Compound	Symmetry	Case	experimental value	Theory	Remark	Result
Bi$_2$LuV	P3m1	-	-	r2SCAN+rVV10	-	net moment 0.04 μB/atom
VPdPt	Cmcm	-	-	r2SCAN	-	elastic constant (C44) 93.1 GPa; elastic constant (C55) 75.7 GPa; elastic constant (C66) 62.1 GPa
Fe$_3$Ta$_5$	P6$_3$/mcm	-	-	r2SCAN	-	states at Fermi level with spin-orbit coupling 0.88 per eV per atom; cohesive energy with spin-orbit coupling 6.34 eV/atom
Ba6Co6O16F	Cm	-	-	r2SCAN+U	-	distance to the next valence band of its spin 0.13 eV
Pt6CuAl	P4/mmm	-	-	r2SCAN	-	width of hyperbolic range 0.00 eV; mean interband ε2 from 800 to 2500 nm 40
Bi$_3$Cs$_3$PaSe$_8$	R$\bar{3}$m	-	-	r2SCAN+rVV10	-	quadrupole coupling size (Bi) 79.9 MHz; highest NQR line (Bi) 13.1 MHz
GeAsTe3	P-31m	electrons	-	r2SCAN+SOC	The undoped crystal's own electrons and holes change the coefficient by 10 μV/K or more up to 10¹⁸ per cm³ at 600 K and up to 10¹⁹ at 900 K, and the second set's often at heavier doping and lower temperature too. Those values hang on the gap, and on giving electrons and holes the same relaxation time. r2SCAN usually makes a gap too narrow. HSE06 gives these bands a gap of 0.53 eV	Seebeck coefficient at 600 K (doping 1e+18 per cm³) -254 μV/K; Seebeck coefficient at 600 K (doping 1e+19 per cm³) -251 μV/K; Seebeck coefficient at 600 K (doping 1e+20 per cm³) -134 μV/K; Seebeck coefficient at 600 K (doping 1e+21 per cm³) -68 μV/K
AgAuCl4	C2/m	on the lattice of AgAuBr4	-	PBE0-1/3	-	calculated smallest direct gap 3.708 eV; median energy of the optical transitions 10.03 eV
RbInSnF6	P312	-	-	r2SCAN	-	electron density of states mass 1.1 m_e; effective density of conduction states at 300 K 2.7e+19 per cm³; distance to the next conduction band 1.13 eV; hole mass 5.3 m_e; hole density of states mass 11 m_e; effective density of valence states at 300 K 9.2e+20 per cm³
Ni2Ru2Ir5	P-1	-	-	r2SCAN	-	field gradient Vzz (Ni) -2.16 ×10²¹ V/m²; field gradient's asymmetry (Ni) 0.45; quadrupole coupling size (Ni) 8.47 MHz; highest NQR line (Ni) 4.37 MHz; field gradient Vzz (Ru) 2.43 ×10²¹ V/m²
AsF$_6$NiRb	P3	-	-	r2SCAN+U	-	energy of formation -2.36 eV/atom
Pd$_4$RhSn$_3$Sr$_2$	P$\bar{4}$m2	-	-	r2SCAN	-	interband ε2 (0.5 eV) 61; interband ε2 (0.75 eV) 39; interband ε2 (1 eV) 24; interband ε2 (1.25 eV) 21; interband ε2 (1.5 eV) 18; interband ε2 (2 eV) 12
GeSnTe$_2$	Pnma	-	-	r2SCAN+SOC	The undoped crystal's own electrons and holes change the coefficient by 10 μV/K or more up to 10¹⁸ per cm³ at 300 K, up to 10¹⁹ at 600 K and up to 10²⁰ at 900 K, and the second set's often at heavier doping and lower temperature too. Those values, of which some even have their sign reversed, hang on the gap, and on giving electrons and holes the same relaxation time. r2SCAN usually makes a gap too narrow. HSE06 gives these bands a gap of 0.47 eV	undoped conductivity over relaxation time (b, 300 K) 0.020 ×10¹⁸ per Ω m s; undoped conductivity over relaxation time (b, 600 K) 0.66 ×10¹⁸ per Ω m s; undoped conductivity over relaxation time (b, 900 K) 2.7 ×10¹⁸ per Ω m s
Ce3MnGaS7	P63	-	-	r2SCAN	-	net moment 0.00 μB/atom
C4H10Cl2N2NiO2	P21/c	-	-	r2SCAN+rVV10	-	energy of formation -0.49 eV/atom
GeSbTe$_2$Y$_4$	P2/m	-	-	r2SCAN+rVV10	-	shear modulus 42.3 GPa; Young's modulus 105 GPa; Poisson ratio 0.24; density 5.88 g/cm³; hydrostatic bulk modulus 66.3 GPa; universal anisotropy index 0.87
InO(NO3)	P21/c	-	-	HSE06	-	calculated band gap 4.06 eV
α-beryllium oxide	-	vanadium-on-beryllium substitution	-	r2SCAN with HSE06 band edges	-	zero phonon line (hole capture at charge 0) 5.39 eV; relaxation energy (hole capture at charge 0) 1.22 eV; mean phonon energy (hole capture at charge 0) 101 meV; lower bound on the Huang Rhys factor (hole capture at charge 0) 12.0; classical barrier to nonradiative capture (hole capture at charge 0) 3.56 eV; emission peak if radiative (hole capture at charge 0) 4.17 eV
CaCo$_2$Zr	P4/mmm	at the lattice parameters of CaZrIr$_2$	-	r2SCAN	-	lowest optical phonon at the zone centre (negative if imaginary) 113.5 cm⁻¹
wolframite-type manganese tungstate	-	-	a = 4.83, b = 5.76, c = 4.998 Å (300 K, neutron powder diffraction, on the paper's own axes)	B3LYP	-	lattice constant a 4.849 Å; lattice constant b 5.856 Å; lattice constant c 5.027 Å; cell angle β 91.01 degrees
Hf5Mn4Cu	P4/mmm	+1.2% uniaxial strain along [110]	-	PBEsol	doubtful	net moment 0.19 μB/atom
KTaB2O6	Pmn21	electrons	-	r2SCAN+SOC	-	highest power factor over relaxation time (300 K) 7.5 ×10¹⁰ W/(m K² s); highest power factor over relaxation time (600 K) 21 ×10¹⁰ W/(m K² s); highest power factor over relaxation time (900 K) 37 ×10¹⁰ W/(m K² s)
Ni12Zn3Al	P4/mmm	-	-	r2SCAN	-	resistivity times mean free path along worst axis 12.6 ×10⁻¹⁶ Ω m²; spin polarisation of current 21 %
strontium hexafluorozirconate	Cmme	-	-	r2SCAN	-	energy of formation -4.16 eV/atom
CoCu$_5$Ni$_4$	C2/m	-	-	r2SCAN	-	volume 11.0 Å³/atom
Pd$_2$Te$_3$V	P2$_1$/m	-	-	r2SCAN+rVV10	-	nearest neighbours (Pd–Te) 2.61 Å; nearest neighbours (V–Te) 2.66 Å
Al$_2$BiLaO$_6$	R3	-	-	PBEsol	-	bulk modulus 172 GPa
CHfZr$_3$	Pm$\bar{3}$m	-	-	MACE-MPA-0 (machine-learned potential)	-	longitudinal speed of sound in a polycrystal 4.872 km/s; transverse speed of sound in a polycrystal 2.567 km/s; elastic Debye temperature 316.8 K
CaMg$_{14}$O$_{16}$V	Pmmm	-	-	r2SCAN+U	-	energy above hull 46 meV/atom; density 3.68 g/cm³
AsLaNiPRh	P4/nmm	-	-	r2SCAN	-	quadrupole coupling size (As) 94.1 MHz; highest NQR line (As) 47.0 MHz; field gradient Vzz (P) -0.72 ×10²¹ V/m²; field gradient's asymmetry (P) 0.00
GaNiRhV	I$\bar{4}$m2	-	-	r2SCAN	-	wavelength (dip in reflectance) 740 nm; reflectance (dip in reflectance) 51 %
Ag$_2$ZnSiS$_4$(010) [Pc] covered by Ru(10$\bar{1}$1) [P6$_3$/mmc], coincidence cell 2	-	-	-	r2SCAN+rVV10 with HSE06 band edges	this method failed a lab check: a barrier's change between two metals on one substrate	electron barrier 1.33 eV; hole barrier 1.65 eV